GeSi2O6 (C2), +1.6% uniaxial strain along [100]
functional: HSE03
theoretical direct band gap: 6.527 eV

TiPdSn (F-43m), on the lattice of HfPdSn
functional: GW (G0W0 from PBE)
theoretical direct band gap: 1.360 eV

ZrNF (F-43m), -0.5% uniaxial strain along [001]
functional: GLLB-SC
theoretical direct band gap: 6.242 eV

SiGe(1 0 0) (Pnma), 19.6 Å film, hydrogen-capped
functional: HSE06 hybrid DFT
theoretical direct band gap: 1.109 eV

Zr2N2S (P-3m1)
functional: mBJ
theoretical direct band gap: 2.260 eV

Y2O2Te (I4/mmm), +1% biaxial strain in the (001) plane
functional: GW (G0W0 from PBE)
theoretical direct band gap: 3.311 eV

cubic perovskite GeTiO3
functional: SCAN
theoretical direct band gap: 2.429 eV

Ga2AlN3 (P3m1), +2% biaxial strain in the (0001) plane
functional: PBE0@PBE
theoretical direct band gap: 4.013 eV
measured: Ga2AlN3 (alloy, P63mc): band gap 4.09 eV (film, photoluminescence peak)

SrAgTeF (P4/nmm)
functional: HSE06@PBE
theoretical direct band gap: 2.328 eV

zinc blende ZnSe (F-43m), at 1 GPa
functional: B3PW91
theoretical direct band gap: 2.624 eV
measured: ZnSe (F-43m) at ambient pressure: band gap 2.58 eV (298 K, direct)

PbCl2 (Fm-3m)
functional: GW (G0W0 from PBEsol)
theoretical direct band gap: 5.117 eV
measured: PbCl2 (Pnma): band gap 4.86 eV (probably a direct gap, at an unstated temperature, from optical spectra, on microcrystals embedded in NaCl)

TlCl (Fm-3m)
functional: HSE06@PBE
theoretical direct band gap: 3.064 eV
measured: TlCl (CsCl structure, Pm-3m): smallest direct gap 3.41 eV (4.2 K, X6+ to X6-)

delafossite CuGaO2 (R-3m), +2.4% biaxial strain in the (0001) plane, other dimensions held
functional: DFT (PBEsol)
theoretical direct band gap: 1.426 eV
measured: unstrained CuGaO2 (Pna21): band gap 1.47 eV (powder, diffuse reflectance absorption edge)

Cs2PbCl6 (Fm-3m)
functional: PBEsol+D3(BJ)
theoretical direct band gap: 1.260 eV

antiperovskite Sr3NSb (Pm-3m), at 3 GPa
functional: DFT (PBEsol)
remark: doubtful: the gap is so narrow that the bands may be crossed or inverted
theoretical direct band gap: 0.065 eV
measured: Sr3NSb (Pm-3m) at ambient pressure: band gap 1.15 eV (powder, diffuse reflectance)

stishovite (SiO2) (P42/mnm), at 4 GPa
functional: GW (G0W0 from PBEsol)
theoretical direct band gap: 8.493 eV
measured: SiO2 (P42/mnm) at ambient pressure: optical gap 8.75 eV (single crystal, 290 K, optical absorption threshold)

CaH4CdO4 (P2/m), 2D sheet, 3 layers
functional: PBE+D3(BJ)
theoretical direct band gap: 2.818 eV

cubic perovskite KMgF3, +2.4% biaxial strain in the (001) plane
functional: HSE06 hybrid DFT
theoretical direct band gap: 9.544 eV

8H-SiC (P63mc), started as P63mc (form 2)
functional: HSE06 hybrid DFT
theoretical direct band gap: 3.895 eV
measured: SiC (cubic, F-43m): smallest direct gap 6.0 eV (300 K)

Ba3In2O3Se3 (Imm2)
functional: PBEsol0
theoretical direct band gap: 1.809 eV

fluorite-type SrCl2
functional: GW (G0W0 from LDA)
theoretical direct band gap: 8.068 eV
measured: band gap 7.5 eV

AlBN2 (P-4m2), +4.5% shear strain between [001] and [100]
functional: GW (G0W0 from PBE)
theoretical direct band gap: 4.548 eV

AlGaN2(1 0 0) (Pca21), 11.0 Å film
functional: HSE06@PBE
theoretical direct band gap: 3.406 eV

rock-salt MgSe (Fm-3m)
functional: GW (G0W0 from PBE)
theoretical direct band gap: 3.888 eV
measured: MgSe (zinc blende, F-43m): band gap 4.05 eV (300 K)

AlB3N4 (Pmm2), at 1.5 GPa
functional: HSE06 hybrid DFT
theoretical direct band gap: 4.143 eV

NaInSe2 (R-3m), +1.2% biaxial strain in the (0001) plane
functional: DFT (PBEsol)
theoretical direct band gap: 1.201 eV

MgCdZn2S4 (P3m1)
functional: HSE06@PBE
theoretical direct band gap: 2.581 eV

LiBPbO4 (I-4), on the lattice of LiBGeO4
functional: HSE06@PBE
theoretical direct band gap: 3.499 eV

InAlP2 (P-4m2), +1.6% uniaxial strain along [110], other dimensions held
functional: HSE06 hybrid DFT
theoretical direct band gap: 2.501 eV
measured: Al0.5In0.5P (alloy, F-43m): smallest direct gap 2.61 eV (film, 6e+17 carriers per cm³, p-type cladding layer in laser structure, photoreflectance)

CsKPtF6 (F-43m), +1% uniaxial strain along [111]
functional: B3LYP
theoretical direct band gap: 5.113 eV

ilmenite-type ZnTiO3
functional: GW (G0W0 from PBE)
theoretical direct band gap: 4.837 eV
measured: band gap 3.1 eV

MgB2H8 (P-3m1)
functional: GW (G0W0 from PBE)
theoretical direct band gap: 7.745 eV